Calculated properties

[PET-MAD-S 1.6 (machine-learned potential)] B1 cadmium oxide: volume = 13.0 Å³/atom [experimental value: volume = 12.94 Å³/atom (diffraction)]
[GGA-PBE] LiBe2B (Fm-3m): volume = 7.4 Å³/atom
[r²SCAN] orthorhombic Ba2CaGaTe4I (Cmc2_1): volume = 37.1 Å³/atom
[GGA-PBEsol] ScGaN2 (R3m): volume = 12.8 Å³/atom
[r²SCAN] 1T-zirconium disulfide: volume = 24.0 Å³/atom
[HSE06] tetragonal lithium beryllium phosphate (I-4): volume = 9.8 Å³/atom
[GGA-PBE] tetragonal ScGaAl2N4 (P-42m): volume = 11.9 Å³/atom
[r²SCAN] cubic cesium selenide (Fm-3m): volume = 50.3 Å³/atom
[GGA-PBEsol] rock-salt barium telluride (Fm-3m): volume = 42.1 Å³/atom [experimental value: volume = 42.62 Å³/atom (diffraction)]
[GGA-PBEsol] lithium fluoride: volume = 8.0 Å³/atom [experimental value: volume = 8.17 Å³/atom (diffraction)]
[r²SCAN] trigonal Fe2UO6 (P-31c): volume = 11.4 Å³/atom
[r²SCAN] hexagonal KCaPt6B2 (P6/mmm): volume = 15.5 Å³/atom